With r²SCAN, with independent particles, we obtain for SnCu$_{2}$Gd$_{2}$ [Cmmm] a film's extinction coefficient k at 365 nm of 2.39 and a film's refractive index n at 365 nm of 2.31. With HISS, we obtain for CoFe$_{2}$Ge [P4/mmm] ((100) plane strained biaxially by +0.5%) a magnetic moment of 2.01 μB/atom. When unstrained CoFe2Ge (F-43m) is measured, the saturation moment per atom is 1.25 μB (polycrystal, 5 K, SQUID magnetometry at 5 T). With PBEsol, we obtain for Cs4ZnP2 [R-3m] (remark: doubtful) a mean electronic relative permittivity of 5.306 and a long-wavelength refractive index (mean over directions) of 2.304. Calculations on the (0 1 $\bar{1}$) surface plane of C$_{18}$H$_{10}$CuN$_{4}$O$_{4}$ [P$\bar{1}$] (outermost layer H (out of CuCONH), subsurface CH, CH (out of C$_{2}$H), C (out of C$_{2}$H), N, C, CuCON (out of CuCONH) and C) with r²SCAN+rVV10 yield an empty surface states below conduction bottom of 0.10 eV and a tensile surface stress averaged over directions of 0.1 N/m.